compound	symmetry	case	theory	remark	result	experimental value
Ti3PdN	No. 140	-	r2SCAN+rVV10	-	total magnetic moment per atom 0.00 Bohr magnetons per atom	-
ScAlN2	P3m1	-1.2% biaxial strain in the (0001) plane	DFT-LDA	-	calculated band gap 3.15 eV	-
Hf3Ni4Si4	No. 71	-	r2SCAN meta-GGA	-	shear modulus of elasticity 122 GPa; Young modulus 301 GPa	-
lithium tetrafluoronickelate(II)	No. 55	-	r2SCAN+U	the magnetic order is undecided	total magnetic moment per atom 0.00 Bohr magnetons per atom	-
CaAs2O6	No. 162	-	r2SCAN+rVV10	-	density 4.64 g/cm^3; formation energy ΔEcp relative to the most competing phases -96 meV/atom; cohesive energy Ec 4.82 eV atom⁻¹	-
potassium hexabromoplatinate	No. 128	-	DFT (PBE)	-	total magnetic moment per atom 0.00 Bohr magnetons per atom	-
KO3Br	No. 160	(0001) in-plane biaxial strain of +3.6%, no out-of-plane cell relaxation	DFT-LDA	-	strain energy per atom 9.473 meV/atom; mean in-plane stress σ∥ (positive = tensile) 2.480 GPa	-
NaSbS2	Fdd2	-	r2SCAN+rVV10	-	V/N 23.2 Å3/atom	NaSbS2 (P-1): volume = 23.95 Å³/atom (diffraction)
NpIr3	No. 221	-	r2SCAN meta-GGA	-	V/N 16.5 Å3/atom	-
hexagonal Ni3Sn	-	-	r2SCAN meta-GGA	-	density 9.77 g/cm^3; formation energy ΔEcp relative to the most competing phases 8 meV/atom; cohesive energy Ec 4.43 eV atom⁻¹; total DOS at the Fermi energy 0.51 per eV per atom	-
SmPtSi(110) surface	No. 109	-	r2SCAN meta-GGA	-	work function 3.83 eV	-
Eu2AlTaO6	No. 148	-	r2SCAN meta-GGA	-	largest atom-resolved magnetic moment 6.73 μB; μ0M 1.39 T; magnetic energy difference ΔE = E_other − EFM (lowest-energy other order) 4 meV per magnetic atom	-
cubic potassium antimonide	No. 225	under 2 GPa	r2SCAN meta-GGA	doubtful	directionally averaged hole effective mass (harmonic mean) 1.026 m_0	-
RbScS2	No. 166	-	PET-MAD-S 1.6 (machine-learned potential)	-	V/N 24.4 Å3/atom	volume = 23.98 Å³/atom (293 K, diffraction)
Mg2In3	No. 83	-	r2SCAN meta-GGA	-	density 5.58 g/cm^3; cohesive energy Ec 2.23 eV atom⁻¹; total DOS at the Fermi energy 0.362 per eV per atom	-
Pt3CuBi8	No. 148	-	r2SCAN+rVV10	-	bandwidth of hyperbolic dispersion 0.00 eV; chroma in the L*a*b* color space 2; L* colour parameter 85; CIELAB a* -2; b* (yellowness/blueness) 1; minimum principal-axis plasma energy ħω_p,min 3.67 eV	-
In3GaN4	No. 166	-	LAK	-	calculated band gap 0.87 eV	-
KScTe2	No. 166	-	HSE06 hybrid DFT	-	calculated direct gap Eg^dir 2.25 eV	-
NiSeS	No. 29	-	r2SCAN+rVV10	-	density 5.42 g/cm^3; formation energy ΔEcp relative to the most competing phases 105 meV/atom; cohesive energy Ec 3.86 eV atom⁻¹	-
Pr3Ru3I	No. 166	-	DFT (PBEsol)	-	density 7.63 g/cm^3; total DOS at the Fermi energy 1.12 per eV per atom	-
lithium metaborate	No. 122	+0.75% biaxial strain parallel to (001)	DFT (PBEsol)	-	single-crystal elastic constant C33 219.2 GPa; single-crystal elastic constant C44 161.8 GPa; strain energy per atom 0.530 meV/atom; mean in-plane stress σ∥ (positive = tensile) 1.659 GPa; Poisson's ratio (Voigt–Reuss–Hill average) 0.213; longitudinal sound velocity vl (polycrystalline) 10.40 km s⁻¹	-
NaV3Se6	Cm	-	r2SCAN meta-GGA	-	E_f -0.97 eV atom⁻¹	-
Th2SbN2	No. 139	-	DFT (PBE)	-	total magnetic moment per atom 0.00 Bohr magnetons per atom	-
V(HF2)F2	No. 15	-	r2SCAN meta-GGA	-	largest atom-resolved magnetic moment 1.54 μB; μ0M 0.31 T	-
Al2SeS	-	two-dimensional structure, parallel-stacked bilayer, Se on top of Al	PET-OMAD-S+D3(BJ) (machine-learned potential)	-	adhesion energy between the two layers 0.417 J m⁻²	-
TiWMoNi	No. 216	-	DFT (PBE)	-	V/N 14.8 Å3/atom	-
Al2PAs	No. 156	-	GW (G₀W₀@PBE)	-	calculated band gap 2.37 eV	-
molybdenum(VI) oxide	No. 197	-	r2SCAN+rVV10	-	density 4.62 g/cm^3; formation energy ΔEcp relative to the most competing phases -40 meV/atom; cohesive energy Ec 5.73 eV atom⁻¹	MoO3 (orthorhombic, Pnma): density = 4.69 g/cm³, cohesive energy = 2136 kJ/mol, or 5.535 eV per atom (atomization energy at 0 K)
Ca2HfZrO6	No. 225	constrained to the Sr2HfZrO6 lattice	r2SCAN meta-GGA	-	calculated band gap 4.03 eV	-
WC-type molybdenum monocarbide	-	-	r2SCAN meta-GGA	-	DOS near EF (about ±0.2 eV) 0.195 states/eV per atom; ⟨vF⟩ 5.849 10⁵ m/s; direction-averaged ωp 4.187 eV; ωp (basal plane) 4.380 eV; ħω_p,c 3.771 eV; orientation-averaged ρλ product 17.07 10⁻¹⁶ Ω m²	-
PtCu2Al	No. 225	-	MACE-MPA-0 (machine-learned potential)	-	E_f -0.35 eV atom⁻¹	-
RuCuNb2	No. 123	-	WC	-	DOS near EF (about ±0.2 eV) 0.795 states/eV per atom; ⟨vF⟩ 3.317 10⁵ m/s	-